r2SCAN+rVV10 with HSE06 band edges predicts that hydrogen in an interstitial position (H<sub>i</sub>) in orpiment (As<sub>2</sub>S<sub>3</sub>) [P2<sub>1</sub>/c] has an emission width at 300 K (electron capture at charge 0) of 0.45 eV.

r²SCAN predicts that W<sub>2</sub>Mn<sub>3</sub>Fe [P6<sub>3</sub>/mmc] has a plasma frequency of 1.66 eV, a rms Fermi velocity of 1.55 ×10⁵ m/s, a resistivity times mean free path of 29.8 ×10⁻¹⁶ Ω m², a lowest plasma frequency of 1.63 eV, a highest plasma frequency of 1.72 eV and a resistivity times mean free path along best axis of 28.1 ×10⁻¹⁶ Ω m².

GGA-PBEsol predicts that ordered Sn<sub>0.25</sub>Ge<sub>1.75</sub>C [P3m1] (+1% uniaxial deformation along [11-20], cell otherwise fixed) has a density of states within about 0.4 eV of the Fermi level of 0.169 states/eV per atom, an energy relative to the unstrained cell of 0.986 meV/atom and a uniaxial stress, positive in tension of 1.951 GPa.

r2SCAN with HSE06 band edges predicts that a magnesium dopant on an aluminum site (Mg<sub>Al</sub>) in Ag<sub>2</sub>Al<sub>2</sub>Se<sub>3</sub>S [C2] has a transition level above valence band (0/-1) of 0.20 eV and a transition level below conduction band (0/-1) of 2.30 eV.

r2SCAN + SOC gives CrFeIr [P-6m2] an orbital moments (spins along c, Cr) of 0.055 μB and an orbital moments (spins along a, Fe) of 0.072 μB.

PBEsol+DMFT predicts that Sc2TiAlO [P4/mmm] has a largest lasting moment of a d shell in the paramagnet of 0.361 μB, a largest instantaneous moment of a d shell of 1.658 μB and a mass enhancement of the quasiparticles of 1.232.

r2SCAN with HSE06 band edges predicts that a carbon dopant on an oxygen site (C<sub>O</sub>) in BaMgTe<sub>2</sub>O<sub>7</sub> [Ama2] (Wyckoff site 4b, x = 0.25, y = 0.49, z = 0.96, growth conditions minimizing the defect formation energy) (remark: further charges may be stable) has a formation energy with Fermi level in mid gap of 5.54 eV.

r2SCAN+rVV10 gives C<sub>13</sub>H<sub>21</sub>NO<sub>2</sub> [P-1] a volume of 8.1 Å³ per atom.

r2SCAN+rVV10 predicts that In<sub>2</sub>Pu<sub>2</sub>Br<sub>7</sub> [Cmmm] has a sizes of spin moments (with spin-orbit coupling, Pu) of 5.05 μB and a net spin moment (with spin-orbit coupling) of 10.73 μB per formula unit.

r²SCAN gives ScHfRu [Amm2] a plasma frequency of 3.84 eV, a rms Fermi velocity of 4.24 ×10⁵ m/s, a resistivity times mean free path of 14.9 ×10⁻¹⁶ Ω m², a lowest plasma frequency of 3.19 eV, a highest plasma frequency of 4.33 eV and a resistivity times mean free path along best axis of 11.4 ×10⁻¹⁶ Ω m².

GGA-PBEsol gives USiS [P4/nmm] (+0.8% isotropic strain within the (001) plane) a net moment of 0.56 μB per atom.

r²SCAN gives SrNi<sub>3</sub>B [Imma] a volume of 14.7 Å³ per atom.

rev-vdW-DF2 predicts that a sheet of VOCl [Pmmn] (1 layer) has a cleavage energy of 0.22 J/m².

GGA-PBEsol predicts that Cu2ZnTiS4 [I-42m] has a lowest optical phonon at the zone centre (negative if imaginary) of 69.77 cm⁻¹.

r2SCAN+U+rVV10 predicts that Ni<sub>2</sub>Mn<sub>3</sub>O<sub>8</sub> [Pmn2<sub>1</sub>] has a largest atomic moment of 2.59 μB, a magnetisation of 0.45 T and a lead of parallel spins over the best other order of -47 meV per magnetic atom.

r2SCAN+U+rVV10 predicts that Np<sub>2</sub>VCl<sub>8</sub> [C2/m] has a mean Bader charge (Np) of 2.07 e, a mean Bader charge (V) of 1.45 e and a mean Bader charge (Cl) of -0.70 e.

r²SCAN predicts that La<sub>2</sub>RhPd<sub>3</sub>Sn<sub>2</sub> [P3m1] has an interband ε2 (3 eV) of 9.2 and an interband ε2 (5 eV) of 8.1.

HSE06+D3 predicts that HgF [I4/mmm] (at 0.5 GPa) has a volume of 18.9 Å³ per atom. Measurements on HgF (I4/mmm) at ambient pressure find a volume of 18.25 Å³/atom (diffraction).

MACE-MPA-0 (machine-learned potential) predicts that BaSbAs [P2<sub>1</sub>/m] (-1% uniaxial strain parallel to [001]) has an energy relative to the unstrained cell of 0.480 meV/atom and a uniaxial stress, positive in tension of -0.443 GPa.

r2SCAN+U predicts that Sr4Mn2O7 [P21/c] has a nearest neighbours (Mn–O) of 1.86 Å and a nearest neighbours (Sr–O) of 2.48 Å.

r2SCAN+rVV10 gives TeO<sub>2</sub>(101) (P4<sub>1</sub>2<sub>1</sub>2) covered by Pd<sub>5</sub>B<sub>2</sub>(201) (C2/c) (remark: this method failed a lab check: work of separation) a work of separation of 1.33 J/m².

r²SCAN gives AgMgAsO<sub>4</sub> [I-4] an electron Frohlich coupling of 2.39, an electron polaron binding of 107 meV, an electron polaron mass of 0.69 m_e, a hole Frohlich coupling of 11.1 and a mean longitudinal polar phonon of 43 meV.

r²SCAN gives a GaCrTaO<sub>6</sub>(100) slab [P4<sub>2</sub>nm] (3 O termination above GaCrTa) a surface energy of 1.02 J/m².

r2SCAN+rVV10 predicts that CsGdS<sub>2</sub> [P6<sub>3</sub>/mmc] (calculated at 300 K) has a lattice thermal conductivity within one 100 nm grain (a) of 3.2 W/(m K), a lattice thermal conductivity within one 100 nm grain (b) of 3.2 W/(m K) and a lattice thermal conductivity within one 100 nm grain (c) of 1.5 W/(m K).